- Fr2PdTe2 [Immm]: hybrid DFT (HSE06) calculated E_g^dir 2.01 eV, calculated band gap including spin-orbit coupling 1.12 eV, calculated direct band gap with SOC 1.95 eV
- Ca2YBiO6 [R3]: DFT (r2SCAN) calcium phonon band centre 221 cm^-1, yttrium phonon band centre 194 cm^-1, bismuth phonon band centre 161 cm^-1, oxygen phonon band centre 384 cm^-1
- SrAgSi3 [I4mm]: DFT (r2SCAN) resistivity ρ at 300 K 25 uOhm cm
- platinum tantalum fluoride (PtTaF6) [C2/m], -3.6% equibiaxial strain in (100): TASK calculated E_g 0.0 eV
- yttrium nickel silicide (YNi3Si2) [C2/m]: DFT (r2SCAN) Drude plasma frequency 2.78 eV, rms band velocity at the Fermi level 3.03 ×10⁵ m/s, ρ_0 × λ 20.8 ×10⁻¹⁶ Ω m², lowest Drude plasma frequency 2.40 eV, highest plasma frequency ω_p in any direction 3.15 eV, ρλ product along the best axis 15.8 ×10⁻¹⁶ Ω m²
- GeS2 [P2_1/c]: rev-vdW-DF2 cell volume per atom 24 A^3/atom [experiment: GeS2 (I-42d): volume 22.88 Å³/atom (diffraction)]
- silver zinc indium sulfide (AgZn2InS4) [I-42m]: DFT (r2SCAN) frequency of the strongest IR mode 246 cm^-1, integrated intensity of the strongest infrared absorption band 773 km/mol, total integrated IR intensity 2139 km/mol, ω_LO,max 356 cm^-1
- K2PbHgF6 [P4mm]: DFT (r2SCAN) m_n* parallel to the (001) plane 0.71 mₑ, electron effective mass along c 0.88 mₑ